DFT (r2SCAN) predicts that GaV4N2S in P-6m2 has a product of resistivity and electron mean free path along the least favourable axis of 309 ×10⁻¹⁶ Ω m².

DFT (r2SCAN) predicts that Ir2MnTa in P4/mmm, no. 123 (remark: metallic, and in good metals electrons carry most of the heat) has a K/μ of 2.08, a speed of longitudinal sound waves of 4.84 km s⁻¹, a speed of sound (transverse waves) of 2.62 km s⁻¹, a Debye velocity of 2.92 km s⁻¹, a Θ_D of 354 K and a minimum phonon thermal conductivity of 0.93 W/(m·K).

DFT (r2SCAN) predicts that FeTeS in Pmn21 has a zz component of the Fe electric-field-gradient tensor in its principal axis system of -2.60 ×10²¹ V/m², a Fe quadrupolar asymmetry parameter η_Q of 0.84, a zz component of the Te electric-field-gradient tensor in its principal axis system of 50.8 ×10²¹ V/m², a Te quadrupolar asymmetry parameter η_Q of 0.14, a zz component of the S electric-field-gradient tensor in its principal axis system of 10.3 ×10²¹ V/m² and a S quadrupolar asymmetry parameter η_Q of 0.36.

DFT (r2SCAN) predicts that TiVGaC in P-6m2 has an absorption cross section per unit volume of a small sphere in water from 400 to 700 nm of 12 μm²/μm³ and an absorption cross section per unit volume of a small sphere in water from 700 to 1350 nm of 4.8 μm²/μm³.

hybrid DFT (HSE06) predicts that Cr2Cu3O8 in P-1, no. 2 has a calculated electronic band gap of 1.69 eV.

DFT (r2SCAN) gives AgPt5Ni4 in P4/mmm, no. 123 a Drude plasma energy ħΩ_p of 5.98 eV, a root mean square (RMS) electron velocity on the Fermi surface of 4.73 ×10⁵ m/s, a ρ·λ of 8.34 ×10⁻¹⁶ Ω m², a smallest intraband plasma frequency of 4.48 eV, an ω_p,max of 6.60 eV and a ρ_0λ along the best axis of 6.65 ×10⁻¹⁶ Ω m².

DFT (r2SCAN) predicts that RhFeSi in P4/nmm, no. 129 has a logarithmic volume derivative of the magnetic moment of 0.55 and a K of 212 GPa.

r2SCAN with HSE06 band edges predicts that Cl on S's site in Mg2SeS in R-3m (in the growth that favours it most) has a formation energy with the Fermi level at midgap of -0.39 eV.

r2SCAN+rVV10 gives YTlSe2 in R-3m, no. 166 (evaluated at temperature T = 300 K) an a-axis lattice thermal conductivity of a single 100 nm grain of 1.5 W/(m·K), a κ_L ∥ b (within one 100 nm grain) of 1.5 W/(m·K) and a lattice thermal conductivity along the c axis within a single 100 nm grain of 0.73 W/(m·K).

r2SCAN+rVV10 shifted to the HSE06 gap gives Ba5TeS4 in C2/m a calculated onset–gap separation (E_onset − E_gap) of 0.26 eV, a photon energy hν at the 10 per micron onset of direct absorption of 3.26 eV, an absorption coefficient at 589 nm from direct transitions of 0.00 per μm and a η_max of an ideal 0.5 μm thick solar cell (direct transitions only) of 7.1 %.

r2SCAN+rVV10 gives ErAs(100) deposited on BaTe(100) a shortest distance across the interface of 3.26 angstrom and a dipole-induced potential shift at the interface of 0.542 eV.

DFT (r2SCAN) predicts that Al4Na14O13 in P21/c, no. 14 has a volume of 13.3 A^3/atom. When it is measured, the volume is 13.51 Å³/atom (diffraction).

r2SCAN shifted to the HSE06 gap+SOC predicts that Cs3NbPo4 in I-43m has a n(0) of 2.52, a high-frequency dielectric constant of 6.33, an index of refraction at 589 nm of 2.73, a photon energy hν at the 1 per micron onset of direct absorption of 1.24 eV, a calculated onset–gap separation (E_onset − E_gap) of 0.00 eV and a photon energy hν at the 10 per micron onset of direct absorption of 1.85 eV.

DFT (r2SCAN) predicts that Pt2CdK2O6 in C2/m, no. 12 has a per-atom electron population of the occupied K(3p) states of 5.9, a centroid of the occupied K 3p PDOS (E_VBM = 0) of -13.02 eV, a per-atom electron population of the occupied Cd(4d) states of 9.9, a centroid of the occupied Cd 4d PDOS (E_VBM = 0) of -6.73 eV, a per-atom electron population of the occupied Pt(5d) states of 7.7 and a centroid of the occupied Pt 5d PDOS (E_VBM = 0) of -3.43 eV.

DFT (r2SCAN) gives Al2Ir2Zr3Ho5 in F-43m, no. 216 a modulus of elasticity in shear of 35 GPa and a Young's modulus E of 93 GPa.

hybrid DFT (HSE06) gives zirconium disulfide in Pmmn, no. 59 (remark: doubtful: it includes the strain energy of another functional's geometry) an E_f of -1.48 eV/atom. In experiments on ZrS2 (α, P-3m1), the formation enthalpy is -577.39 kJ/mol (298 K).